Within r2SCAN+rVV10, monolayer tungsten disulfide stacked on monolayer ZnPS3 is found to have an E_b of 16.03 meV/Å², a d_interlayer of 3.40 Å and an interface dipole barrier of 0.067 eV. A missing O atom (Va_O) in V2Nb2BaO11 (R-3m, No. 166) (defect on 9d at 0.5, 0, 0.5, under the growth conditions where it forms most easily) was studied in r2SCAN with HSE06 band edges (remark: further charges may be stable; By its imaginary polar vibration the perfect crystal would distort at 0 K, and these numbers are for the undistorted form), where its defect formation energy of the +2 charge state for E_F at the valence band edge equals -4.55 eV, its defect formation energy of the +1 charge state for E_F at the valence band edge equals -0.98 eV and its defect formation energy of the 0 charge state for E_F at the valence band edge equals 2.60 eV. Pd(SO4)2 (C2/m) (at 300 K) was studied in r2SCAN+rVV10, where its percentage ratio of third-order to harmonic forces under classical thermal sampling equals 13. Within r2SCAN+rVV10 with HSE06 band edges, the rhodium(001)–thortveitite-type scandium disilicate (110) interface is found to have an n-SBH of 2.36 eV. Within HSE, p-type carriers in Bi2TmO4Br (P4/mmm, No. 123) is found to have an absolute Seebeck coefficient S(T = 300 K) at doping level N = 1e+18 cm⁻³ of 556 uV/K, an absolute Seebeck coefficient S(T = 300 K) at doping level N = 1e+19 cm⁻³ of 359 uV/K, an absolute Seebeck coefficient S(T = 300 K) at doping level N = 1e+20 cm⁻³ of 175 uV/K and an absolute Seebeck coefficient S(T = 300 K) at doping level N = 1e+21 cm⁻³ of 66 uV/K. A (0001) slab of diniobium carbide (Nb2C) (P-3m1, No. 164) (Nb termination above C) was studied in r²SCAN, where its workfunction equals 4.62 eV. the Sb3Se4 (0001) surface (R-3m, No. 166) (Se termination above Sb) was studied in r2SCAN+rVV10, where its E_cleav equals 20.2 meV/Å² and its tensile surface stress τ averaged over in-plane directions equals 0.3 N/m. Within r²SCAN, Cs4AmF10 (C2/m) is found to have a hole effective mass at 3 degrees from the direction perpendicular to the ab plane of 15 mₑ. Within r²SCAN, Zn3CuBa4 (Pmm2, No. 25) is found to have a main component V_zz of the EFG tensor at Cu of -2.55 ×10²¹ V/m², an asymmetry parameter η of the Cu EFG tensor of 0.00, a magnitude of e²qQ/h at the Cu site of 13.6 MHz and a maximum copper nuclear quadrupole resonance (NQR) frequency of 6.79 MHz. the Al2Mn (100) surface (C2/c, No. 15) was studied in r²SCAN, where its workfunction equals 4.33 eV. GaNi2AgF8 (Cmmm, No. 65) was studied in r2SCAN+U, where its net spin moment equals 0.00 μB per atom. CdCu2SiS2Se2 (C2, No. 5) was studied in PET-OMat-S (machine-learned potential), where its ΔE_f equals -0.45 eV atom⁻¹. Within r²SCAN, ordered In0.375Ga0.375Al0.25As (R3m, No. 160) is found to have a lowest optical phonon frequency at Γ (imaginary shown as negative) of 27.35 1/cm, an average κ_L at room temperature of 15.81 W/(m·K), a κ_ph(300 K) perpendicular to the c axis of 18.96 W/(m·K), a lattice thermal conductivity in the c direction at room temperature of 9.516 W/(m·K) and a directionally averaged lattice thermal conductivity at room temperature without isotope scattering of 15.92 W/(m·K). Pb2CaMoO6 (C2/m) was studied in optB86b-vdW (remark: doubtful: it includes the strain energy of another functional's geometry), where its ΔE_f equals -2.11 eV atom⁻¹. Measurements on YAl3 (P63/mmc) find a formation enthalpy of -186 kJ/mol (at 298 K, by high-temperature Calvet calorimetry). Within GGA-PBEsol, D019 YAl3 (P63/mmc) is found to have a ΔE_f of -0.45 eV atom⁻¹. CuFeSb (P4/nmm, No. 129) was studied in GGA-PBEsol, where its 300 K current-weighted mean free path of conduction electrons equals 9.5 nm and its spin polarisation of the current towards the majority spin equals 73 %.